Calculated properties

crystal, space group, system, method, remark, result, measured
SmAuIn, "P-62m, no. 189", -, r2SCAN meta-GGA, -, dip position in the reflection spectrum 510 nm; minimum reflectance of the dip 48 %, -
GeSi2, "P-3m1, no. 164", "(0001)-plane biaxial strain: +2.4%, cell clamped out of plane", GFN1-xTB (tight binding), -, elastic strain energy 14.21 meV per atom; ⟨σ∥⟩ (tension positive) 3.862 GPa, -
Sr4P, Fdd2, -, r²SCAN+rVV10, -, net magnetization 0.20 μ_B/atom, -
Ba2SrIn2, C2/m, -, r2SCAN meta-GGA, -, Re εr at 633 nm wavelength -1.9; Im(ε) at 633 nm 13, -
Sc2Pd2BiSb, "Pm, no. 6", -, HSE06 hybrid DFT, -, calculated VBM–CBM gap 0.39 eV, -
a-Si43C9N27H21 (2.401 g/cc), -, -, r²SCAN+rVV10, a learned potential made the glass; this method failed its lab check; its conductivities tend to be low, Allen-Feldman thermal conductivity at 600 K 1.02 W/(m K), -
Cu2GeTe3, P1, -, r²SCAN+rVV10, -, density of states at the Fermi energy 0.19 per eV per atom, -
MgAl2Se4, R-3m, interstitial Al, r²SCAN+rVV10 with HSE06 band edges, further charges may be stable, ZPL (e⁻ capture at q = +2) 1.40 eV; structural relaxation energy after a defect of charge +2 captures an electron 0.68 eV; avg. phonon energy (e⁻ capture at q = +2) 33 meV; lower bound on the Huang–Rhys factor S for electron capture in charge state +2 20.8; classical energy barrier to non-radiative electron capture by the defect in charge state +2 0.20 eV; photoluminescence peak energy for radiative recombination of a conduction-band electron with the defect in charge state +2 0.73 eV, -
NbNiAs2, "Pnma, no. 62", -, r²SCAN+rVV10, -, incompressibility 164 GPa, -
MnP-type iridium monosilicide, "Pnma, no. 62", "ε_[010] = +1.5%, uniaxial", OFR2, -, volume 14.2 A^3/atom, unstrained IrSi (Pnma): volume 13.99 Å³/atom (diffraction)
CaWSbO6, "C2/c, no. 15", -, HSE06 hybrid DFT, -, calculated VBM–CBM gap 1.40 eV, -
beta-dimagnesium diphosphate, -, -, r²SCAN with HSE06 band edges, only lower bounds, EC − EF at the n-type dopability limit 2.30 eV, -
Y3Pd4In7, C2/m, -, r2SCAN meta-GGA, -, reflectivity for light of wavelength 450 nm 48 %; reflectivity for light of wavelength 550 nm 61 %; reflectivity for light of wavelength 633 nm 66 %; reflectivity for light of wavelength 650 nm 66 %, -
GaAl4P5, "Imm2, no. 44", "Mg dopant on an Al site, Wyckoff position 4d (0, 0.2, 0.0), growth conditions most favorable for the defect", r²SCAN with HSE06 band edges, -, defect formation energy at the valence band maximum (q = 0) 1.75 eV; defect formation energy at the valence band maximum (q = -1) 1.82 eV, -
Y4CoB14, "P4/mnc, no. 128", -, r2SCAN meta-GGA, -, formation energy -0.67 eV per atom, -
stannite CZSiS, "I-42m, no. 121", -, r²SCANh, -, volume 17.9 A^3/atom, "Cu2ZnSiS4 (Pmn21): volume 18.26 Å³/atom (296 K, diffraction)"
4H-SiC covered by Ti0.8Tm0.2O1.9, -, -, r²SCAN with hybrid band edges, a learned potential made the glass; 4f levels left out, valence band discontinuity (barrier for holes) 2.017 eV, -
rhombohedral molybdenum(IV) sulfide, -, Mo interstitial, r²SCAN+rVV10 with HSE06 band edges, further charges may be stable, ZPL (e⁻ capture at q = +2) 1.01 eV; structural relaxation energy after a defect of charge +2 captures an electron 0.04 eV; photoluminescence peak energy for radiative recombination of a conduction-band electron with the defect in charge state +2 0.97 eV; free-to-bound emission linewidth at 300 K (electron capture in charge state +2) 0.10 eV, -
Mn8C, "Fm-3m, no. 225", -, PBEsol+SOC, doubtful, net magnetization 0.08 μ_B/atom, -
AuTe2I, "Pmma, no. 51", -, r²SCAN+rVV10, -, formation energy -0.12 eV per atom, -
NbS4, "C2/c, no. 15", -, r²SCAN+rVV10, -, mean atoms-in-molecules (AIM) basin volume for Nb 12.3 Å³; mean atoms-in-molecules (AIM) basin volume for S 25.0 Å³, -
defect chalcopyrite mercury gallium telluride, -, -, r²SCAN with spin–orbit coupling, "The undoped crystal's own electrons and holes change the coefficient by 10 μV/K or more up to 10¹⁸ per cm³ at 900 K, and the second set's often at heavier doping and lower temperature too. Those values hang on the gap, and on giving electrons and holes the same relaxation time. r2SCAN usually makes a gap too narrow. HSE06 gives these bands a gap of 1.25 eV", intrinsic thermopower at 600 K with a scattering rate proportional to the density of states -264 uV/K; intrinsic thermopower at 900 K with a scattering rate proportional to the density of states -278 uV/K, -
LaSc2Ga3, "P4/mmm, no. 123", biaxially strained by -0.8% in the (001) plane, PET-OMAD-S (machine-learned potential), -, elastic strain energy 0.394 meV per atom; ⟨σ∥⟩ (tension positive) -0.372 GPa, -
RbInO, "C2/m, no. 12", -, "r²SCAN, of the electrons alone, at long wavelengths", -, optical anisotropy Δn 0.299; optical index n 2.226, -